Ca2YScTe4 (calcium yttrium scandium telluride) in P2/m was studied in r2SCAN+rVV10, where its compression modulus equals 54 GPa.
Within DFT (r2SCAN), ErFeB4 (erbium iron boride) in Pbam is found to have a compression modulus of 206 GPa.
Within DFT (r2SCAN), Ge4TeSe7 in P3m1 is found to have a compression modulus of 26 GPa.
CaSc2O (calcium scandium oxide) in P6_3/mmc (spin polarisation off) was studied in DFT (r2SCAN), where its compression modulus equals 60 GPa.
Within r2SCAN+rVV10, La3Sb2Te3 in I4/mmm is found to have a compression modulus of 51 GPa.
Within BLYP, spessartine (Al2Mn3Si3O12) is found to have a compression modulus of 150 GPa. As measured, it has a bulk modulus of 174.2 GPa (spessartine).
Within HISS, LaSeO3Cl in P2_1/m is found to have a compression modulus of 43 GPa.
Sc2InAlN4 in Pm was studied in GAM, where its compression modulus equals 134 GPa.
Within r2SCAN+rVV10, WZnB4C16N16 in P-3m1 is found to have a compression modulus of 22 GPa.
LaLu3Co4Si4 (lanthanum lutetium cobalt silicide) in I4mm was studied in PET-OMat-S (machine-learned potential), where its compression modulus equals 84 GPa.
the Ni-Pd-Pt compound Ni2PdPt3 in P4/mmm was studied in DFT (r2SCAN), where its compression modulus equals 230 GPa.
Within DFT (r2SCAN), UZr2TaC4 in R3m is found to have a compression modulus of 227 GPa.
Ca2MgSi2O7 in P-421m was studied in DFT (r2SCAN), where its compression modulus equals 97 GPa. As measured, it has a bulk modulus of 93.5 GPa (powder, synchrotron X-ray diffraction).
In5Bi3S3 (indium bismuth sulfide) in Pmm2 was studied in PET-OMAD-S (machine-learned potential), where its compression modulus equals 24 GPa.
Mg4Ni5Sb4 (magnesium nickel antimonide) in R3m was studied in DFT (r2SCAN), where its compression modulus equals 100 GPa.
Within DFT (r2SCAN), Sc2FeAuC in P4/mmm is found to have a compression modulus of 130 GPa.